| formula | symmetry | system | theory | remark | result | expt. |
|---|---|---|---|---|---|---|
| ordered Sr$_{0.25}$Ca$_{0.75}$Te | No. 65 | p-type carriers | r2SCAN + SOC | - | Seebeck coefficient at 900 K and a carrier concentration of 1e+18 cm⁻³ 601 μV/K; Seebeck coefficient at 900 K and a carrier concentration of 1e+19 cm⁻³ 403 μV/K; Seebeck coefficient at 900 K and a carrier concentration of 1e+20 cm⁻³ 214 μV/K; Seebeck coefficient at 900 K and a carrier concentration of 1e+21 cm⁻³ 73 μV/K | - |
| TaAu$_{4}$ | No. 139 | - | DFT (r2SCAN) | - | V$_{zz}$ at the Ta nucleus 12.8 ×10²¹ V/m²; Ta quadrupolar asymmetry parameter η$_{Q}$ 0.00; Ta quadrupolar coupling constant C$_{Q}$ (absolute value) 985 MHz; highest NQR transition frequency for Ta 211 MHz | - |
| La$_{2}$C | No. 64 | - | r2SCAN+rVV10 | - | computed electronic band gap of a single layer 0.00 eV | - |
| Ba$_{2}$Ta$_{8}$Nb$_{7}$O$_{32}$ | No. 146 | - | DFT (r2SCAN) | - | crystallographic density D$_{x}$ 7.65 g/cm³; cohesion energy 7.16 eV/atom; density of states at the Fermi level 0.12 per eV per atom | - |
| Ta7B2 | Pmmn | - | DFT (r2SCAN) | - | crystallographic density D$_{x}$ 15.79 g/cm³; ΔE vs. competing phases 23 meV/atom; cohesion energy 7.96 eV/atom; density of states at the Fermi level 0.73 per eV per atom | - |
| Cs$_{3}$Rb$_{4}$Au$_{5}$O$_{2}$ | No. 71 | - | DFT (r2SCAN) | - | V$_{zz}$ at the Rb nucleus -6.43 ×10²¹ V/m²; Rb quadrupolar asymmetry parameter η$_{Q}$ 0.39; Rb quadrupolar coupling constant C$_{Q}$ (absolute value) 20.8 MHz; highest NQR transition frequency for Rb 10.7 MHz; V$_{zz}$ at the O nucleus 10.7 ×10²¹ V/m²; O quadrupolar asymmetry parameter η$_{Q}$ 0.18 | - |
| Y$_{3}$NpPu$_{2}$N$_{6}$ | No. 12 | - | DFT (r2SCAN) | - | ⟨q$_{Bader}$⟩(Y) 1.90 e; ⟨q$_{Bader}$⟩(Np) 1.85 e; ⟨q$_{Bader}$⟩(Pu) 1.73 e; ⟨q$_{Bader}$⟩(N) -1.83 e | - |
| MgZrAs$_{2}$Se$_{6}$ | No. 26 | - | r2SCAN+rVV10 | - | computed smallest direct gap 0.92 eV | - |
| PbSiP$_{2}$ | No. 122 | - | hybrid DFT (HSE06) | - | enthalpy of formation 0.0 eV/atom | - |
| quartz-type GeO$_{2}$ | - | -3% equibiaxial strain in (0001) | PET-OMAD-S (machine-learned potential) | without LO-TO splitting | highest-frequency Γ mode without LO–TO splitting 891 cm⁻¹ | unstrained GeO2 (P3121): highest zone-centre phonon = 960 cm⁻¹ (Raman) |
| YCuGa$_{6}$ | No. 123 | - | DFT (r2SCAN) | - | hyperbolic bandwidth 0.00 eV; average interband dielectric loss factor ε″ over the 800–2500 nm band 59 | - |
| LaAg3Al2 | P6/mmm | - | DFT (r2SCAN) | - | D(E) averaged from about 0.4 eV below to about 0.4 eV above E$_{F}$ 0.517 states/eV per atom | - |
| amorphous HfSiO4 on GaN | - | - | r2SCAN with hybrid band edges | a learned potential made the glass | VBO (hole barrier) 1.487 eV | - |
| bixbyite Sc$_{2}$O$_{3}$ | - | interstitial lithium ($\mathrm{Li_{i}}$) diffusion, singly positive | RPA+ on HSE06's orbitals | this method missed its lab check | E$_{m}$ (3D) 0.54 eV | - |
| Ba$_{5}$Ti$_{2}$N$_{6}$ | No. 2 | conduction electrons | HSE06 + SOC | - | max. power factor/τ (T = 300 K) 4.6 ×10¹⁰ W/(m K² s); max. power factor/τ (T = 600 K) 11 ×10¹⁰ W/(m K² s); max. power factor/τ (T = 900 K) 17 ×10¹⁰ W/(m K² s) | - |
| Y$_{2}$NiPd | No. 11 | - | DFT (r2SCAN) | - | Im ε$_{inter}$ at ħω = 0.5 eV 48; Im ε$_{inter}$ at ħω = 0.75 eV 44; Im ε$_{inter}$ at ħω = 1 eV 31; Im ε$_{inter}$ at ħω = 1.25 eV 28; Im ε$_{inter}$ at ħω = 1.5 eV 23; Im ε$_{inter}$ at ħω = 2 eV 17 | - |
| SrPdGe$_{3}$ | No. 107 | - | DFT (r2SCAN) | - | absorption cross section per unit volume of a small sphere in water from 400 to 700 nm 14 μm²/μm³; absorption cross section per unit volume of a small sphere in water from 700 to 1350 nm 6.0 μm²/μm³ | - |
| La4N2Te2S | C2/m | at 600 K | r2SCAN+rVV10 | - | κ-weighted median phonon group velocity for transport along the least conductive direction 1.4 km s⁻¹; median heat-carrier lifetime in the least thermally conductive direction 6.7 ps | - |
| Lu$_{7}$Te | No. 63 | - | DFT (r2SCAN) | - | enthalpy of formation -0.3 eV/atom | - |
| a-Al–Y–O–N (28.9 at.% Al, 14.2 at.% Y, 40.9 at.% O and 15.9 at.% N) | - | - | r2SCAN+rVV10 | a learned potential made the glass | dens. 3.898 g/cm³; Young's modulus (Y) 135.710 GPa; ⟨CN_cation⟩ 4.846; average nearest-neighbor bond length 2.042 Å; formation energy -2.840 eV/atom | - |
| interface between Ti and AlGaN$_{2}$(000-1) | - | - | DFT (r2SCAN) | - | interface energy -2.35 J m-2 | - |
| MgZrS3 | P21/m | - | DFT (r2SCAN) | - | electron effective mass along [010] 0.32 m0; effective electron mass at 12° to the [10−1] direction 2.6 m0; effective electron mass at 7° to the [101] direction 4.1 m0 | - |
| In$_{4}$Co$_{4}$BiSb$_{3}$ | No. 215 | under uniaxial strain of +2% in the [110] direction, other dimensions fixed | DFT-PBEsol | - | lowest ω$_{opt}$(Γ) (< 0 if imaginary) 54.72 cm⁻¹ | - |
| NiRu$_{5}$Al$_{6}$ | No. 71 | - | DFT (r2SCAN) | - | real permittivity ε′ at 633 nm 0.59; ε″(633 nm) 9.1 | - |